First-principles data

At the AM05 level, C15 LuRh₂ shows a lattice constant a of 7.367 Å. As measured, it has a = 7.404 Å (C15).
According to DFT (r2SCAN), MgNiCuZn (space group F4̄3m) (at p = 5 GPa) has a lattice constant a of 5.842 Å, a density of 7.060 g/cm³, a mean distance to the nearest neighbour of 2.530 Å, a shortest distance from Zn to its first shell of neighbours of 2.530 Å, a longest distance from Zn to its first shell of neighbours of 2.530 Å and a change in volume of -3.888 %.
According to rVV10, K2Hg(CN)4 (space group Fd-3m) has a lattice constant a of 12.773 Å. Experiment gives it a = 12.79 Å (H1_1 (spinel type), diffraction).
According to DFT (r2SCAN), ZrTa3Pt2Ge4 (space group Cm) (-0.5% uniaxial strain along [001]) has a lattice constant a of 10.56 Å, a lattice constant b of 3.714 Å, a lattice constant c of 9.681 Å, a density of 12.98 g/cm³, a mean distance to the nearest neighbour of 2.550 Å and a shortest distance from Ge to its first shell of neighbours of 2.394 Å.
At the DFT (r2SCAN) level, Sc3Zr2Co2 (space group C2/m) shows a lattice constant a of 11.04 Å, a lattice constant b of 3.262 Å, a lattice constant c of 8.311 Å, a density of 5.286 g/cm³, a mean distance to the nearest neighbour of 2.547 Å and a β of the conventional cell of 114.0 °.
At the r²SCAN+rVV10 level, SnPt4S3Se7 (space group P3m1) shows a lattice constant a of 3.691 Å, a lattice constant c of 27.11 Å, a density of 8.037 g/cm³ and a mean distance to the nearest neighbour of 2.509 Å.
At the r²SCAN+U level, wolframite NiWO₄ shows a lattice constant a of 4.611 Å, a lattice constant b of 5.674 Å, a lattice constant c of 4.918 Å and a cell angle β of 89.97 degrees. Measurements on it find a = 4.6, b = 5.666, c = 4.912 Å (powder X-ray diffraction, on the paper's own axes).
According to DFT (r2SCAN), CsCuAs (space group C2/m) has a lattice constant a of 14.09 Å, a lattice constant b of 4.168 Å, a lattice constant c of 6.750 Å, a density of 4.781 g/cm³ and a β of the conventional cell of 107.9 °.
According to r²SCAN+D3(BJ), As₈Te₃ (space group C2/m) has a lattice constant a of 6.725 Å, a lattice constant b of 3.882 Å and a lattice constant c of 20.47 Å.
At the DFT (PBEsol) level, FeCo3Au3 (space group Cm) (+3% uniaxial strain along [100]) shows a lattice constant a of 11.51 Å, a lattice constant b of 2.702 Å, a lattice constant c of 6.607 Å, a density of 14.30 g/cm³, a mean distance to the nearest neighbour of 2.510 Å and a shortest distance from Au to its first shell of neighbours of 2.632 Å.
At the DFT (r2SCAN) level, an As-for-P substitution (site 1 of 3) in W₂P₃ (space group C2/m) (1 out of 18) shows a lattice constant a of 12.80 Å, a lattice constant b of 3.219 Å, a lattice constant c of 9.268 Å, a mean distance from the doped site to its 4 nearest neighbours of 2.505 Å and a change in volume per atom of 0.815 %.
At the DFT (r2SCAN) level, CaMgTe₂ (space group R3̄m) (-2.4% (0001) biaxial strain) shows a lattice constant a of 4.251 Å, a lattice constant c of 21.78 Å, a density of 4.670 g/cm³, a mean distance to the nearest neighbour of 3.011 Å, a shortest distance from Te to its first shell of neighbours of 2.966 Å and a longest distance from Te to its first shell of neighbours of 3.144 Å.
According to DFT (PBEsol), Mn₂C (space group I4/mcm) has a lattice constant a of 4.744 Å, a lattice constant c of 4.470 Å, a density of 8.050 g/cm³ and a mean distance to the nearest neighbour of 2.076 Å.
At the DFT (PBEsol) level, an Y-for-Eu substitution in melilite-type Eu₂MgSi₂O₇ (1 out of 8) shows a lattice constant a of 7.986 Å, a lattice constant c of 5.046 Å, a mean distance from the doped site to its 8 nearest neighbours of 2.452 Å and a change in volume per atom of -1.003 %.
According to DFT (r2SCAN), Cs5CuO2Te (space group P4/mmm) (at 1.5 GPa) has a lattice constant a of 5.832 Å, a lattice constant c of 9.373 Å, a density of 4.624 g/cm³, a mean distance to the nearest neighbour of 2.652 Å, a shortest distance from Cs to its first shell of neighbours of 2.910 Å and a longest distance from Cs to its first shell of neighbours of 2.935 Å.
According to hybrid DFT (HSE06), Cu₂AlBS₄ (space group I4̄) (+0.8% (001) biaxial strain) has a lattice constant a of 5.209 Å, a lattice constant c of 9.720 Å, a density of 3.691 g/cm³, a mean distance to the nearest neighbour of 2.079 Å, a shortest distance from Cu to its first shell of neighbours of 2.298 Å and a longest distance from Cu to its first shell of neighbours of 2.365 Å.
According to DFT (r2SCAN), Hf2Cu2Ga (space group P4/mbm) has a lattice constant a of 6.534 Å and a lattice constant c of 3.840 Å.
According to r²SCAN+rVV10, GaSb₃SeTe₅ (space group Pm) has a lattice constant a of 7.286 Å, a lattice constant b of 4.141 Å, a lattice constant c of 10.43 Å, a density of 6.200 g/cm³, a mean distance to the nearest neighbour of 2.853 Å and a β of the conventional cell of 101.2 °.
At the DFT (PBEsol) level, SnTe (space group R3m) shows a lattice constant a of 4.439 Å, a lattice constant c of 10.88 Å, a density of 6.607 g/cm³, a mean distance to the nearest neighbour of 3.115 Å and a mean distance from Sn to its 6 nearest neighbours of 3.140 Å. In the lab, SnTe (cubic, Fm-3m) shows a density of 6.445 g/cm³ (298 K).
According to DFT (r2SCAN), Ga₂SiSe (space group Fdd2) has a lattice constant a of 8.031 Å, a lattice constant b of 8.033 Å, a lattice constant c of 11.47 Å, a density of 4.424 g/cm³ and a mean distance to the nearest neighbour of 2.426 Å.
At the DFT (PBEsol) level, ordered TiTa₂.₅Nb₀.₅ (space group I4/mmm) shows a lattice constant a of 6.528 Å, a lattice constant c of 6.491 Å, a density of 13.13 g/cm³ and a mean distance to the nearest neighbour of 2.821 Å.
At the DFT (PBEsol) level, PbHg₂STe₂ (space group P3m1) shows a lattice constant a of 4.750 Å, a lattice constant c of 9.969 Å, a density of 7.635 g/cm³ and a mean distance to the nearest neighbour of 2.755 Å.
At the DFT (PBEsol) level, MnFeCo₃Ni₃ (space group P4mm) (+2.4% (001) biaxial strain) shows a lattice constant a of 3.569 Å, a lattice constant c of 6.772 Å, a density of 8.926 g/cm³, a mean distance to the nearest neighbour of 2.442 Å, a shortest distance from Mn to its first shell of neighbours of 2.467 Å and a longest distance from Mn to its first shell of neighbours of 2.524 Å.
According to r²SCAN0, K₃Nb₂AsSe₁₁ (space group Cc) has a lattice constant a of 15.037 Å, a lattice constant b of 13.174 Å, a lattice constant c of 10.047 Å and a cell angle β of 100.15 degrees.
At the DFT (r2SCAN) level, TiPt2Al (space group Fm-3m) shows a lattice constant a of 6.241 Å, a density of 12.70 g/cm³ and a mean distance to the nearest neighbour of 2.703 Å.
At the DFT (r2SCAN) level, a Cd-for-Sc substitution in ScSH (space group P6̄m2) (1 out of 8) shows a lattice constant a of 3.533 Å, a lattice constant c of 3.544 Å, a mean distance from the doped site to its 3 nearest neighbours of 2.125 Å and a change in volume per atom of 2.452 %.
At the DFT (r2SCAN) level, MoBr₃ (space group Pmmn) shows a lattice constant a of 6.196 Å, a lattice constant b of 11.849 Å and a lattice constant c of 6.840 Å. As measured, it has a = 6.077, b = 11.442, c = 6.605 Å (298 K, diffraction, on the paper's own axes).
At the DFT (r2SCAN) level, NiAu3 (space group I4/mmm) shows a lattice constant a of 4.009 Å, a lattice constant c of 7.878 Å, a density of 17.04 g/cm³ and a mean distance to the nearest neighbour of 2.810 Å.
At the DFT (r2SCAN) level, In₆P₃AsSb₂ (space group P3m1) shows a lattice constant a of 4.349 Å, a lattice constant c of 21.41 Å, a density of 5.212 g/cm³ and a mean distance to the nearest neighbour of 2.615 Å.
According to DFT (r2SCAN), antiperovskite Sc₃InN has a lattice constant a of 4.463 Å, a density of 4.925 g/cm³, a mean distance to the nearest neighbour of 2.417 Å and a mean distance from N to its 6 nearest neighbours of 2.232 Å. In the lab, it shows a = 4.45 Å (powder).
According to rev-vdW-DF2, Se (space group C2/c) has a lattice constant a of 13.96 Å, a lattice constant b of 10.57 Å, a lattice constant c of 8.710 Å, a density of 4.441 g/cm³, a mean distance to the nearest neighbour of 2.381 Å and a β of the conventional cell of 113.2 °. Experiment gives Se (grey, P3121) a density of 4810 kg/m³.
According to DFT (r2SCAN), Pd₇Sn₃ (space group C2/m) (+2% (001) biaxial strain) has a lattice constant a of 14.71 Å, a lattice constant b of 4.225 Å, a lattice constant c of 5.633 Å, a density of 10.89 g/cm³, a mean distance to the nearest neighbour of 2.710 Å and a shortest distance from Sn to its first shell of neighbours of 2.680 Å.